First-principles data

## Li3AlN2 (lithium aluminum nitride) (Ia-3, #206)
r2SCAN results
bulk modulus: 112 GPa

## Zn3Zr3N (Fd-3m, #227)
r2SCAN results
bulk modulus: 139 GPa

## La8IrIn3 (P63mc)
r2SCAN results
bulk modulus: 40 GPa

## Au3Pt2Pd4 (C2/m, #12)
r2SCAN results
bulk modulus: 191 GPa

## half-Heusler YPdBi (F-43m)
r2SCAN+rVV10 results
bulk modulus: 90 GPa

## Co6Mn3Ge2P (P-3m1, #164)
r2SCAN results
bulk modulus: 218 GPa

## PdZrBa2O6 (Fm-3m, #225)
PBEsol results
bulk modulus: 167 GPa

## Cs2RbFeC6N6 (P21/c, #14)
r2SCAN results
bulk modulus: 15 GPa

## Ti2Mg2SrO7 (P1, #1)
rigid-ion Morse (force field) results
bulk modulus: 153 GPa

## ZnC2O4N4H6 (zinc carbazate) (Pc, #7)
r2SCAN+rVV10 results
bulk modulus: 30 GPa

## ordered Li2SnSe1.5S0.5Te (P1, #1)
PBEsol results
bulk modulus: 26 GPa

## CoFeLu2C2 (P42/mcm, #132)
r2SCAN results
bulk modulus: 138 GPa

## GaV2Nb (P4/mmm, #123)
r2SCAN results
bulk modulus: 138 GPa

## C7H7IO2 (P21, #4)
r2SCAN+rVV10 results
bulk modulus: 10 GPa

## Co2Nb3Si (Fd-3m, #227)
r2SCAN results
bulk modulus: 202 GPa

## Ag6NbF12 (R-3)
r2SCAN results
bulk modulus: 44 GPa

## Zr2TlIn (P4/mmm)
r2SCAN results
bulk modulus: 99 GPa

## ScNi4Ga (F-43m)
r2SCAN results
bulk modulus: 171 GPa

## AlPd3Ti (Cmcm, #63)
r2SCAN results
bulk modulus: 175 GPa

## Nb2SiS10 (P21212, #18)
r2SCAN+rVV10 results
bulk modulus: 17 GPa

## ordered Zr0.5Ti0.5O2 (I41md, #109)
r2SCAN results
bulk modulus: 223 GPa
measured: Zr0.5Ti0.5O2 (columbite-type (alpha-PbO2), disordered cations, Pbcn): bulk modulus 144 GPa (ceramic, 300 K, high-pressure x-ray diffraction)

## Ag2GeS3 (Cmc21, #36)
r2SCAN results
bulk modulus: 56 GPa

## ordered Ba0.75Sr0.25O (Cmmm, #65)
r2SCAN results
bulk modulus: 79 GPa

## Hg2Mo2O7 (P-1)
r2SCAN+rVV10 results
bulk modulus: 56 GPa